With MS2, we obtain for cuprite Cu₂O (biaxial ε∥ = -0.5%, (001) plane) a hole effective mass (harmonic mean over directions) of 0.324 m_0. Measurements on unstrained Cu2O (cuprite, Pn-3m) find a hole mass of 0.58 m_e.
Calculations on Ga₂Al₂GeO₈ in C2/m, #12 with GGA-PBE yield a hole effective mass (harmonic mean over directions) of 3.550 m_0.
Calculations on Sc2InAl2N5 in R-3m (+4.5% biaxial strain in the (0001) plane) with GGA-PBEsol yield a hole effective mass (harmonic mean over directions) of 0.612 m_0, a strain energy Es of 60.93 meV atom⁻¹ and an average in-plane stress (tensile positive) of 19.64 GPa.
Calculations on MgCd₃Zn₄O₈ in P3m1, #156 with GGA-PBEsol yield a hole effective mass (harmonic mean over directions) of 0.268 m_0.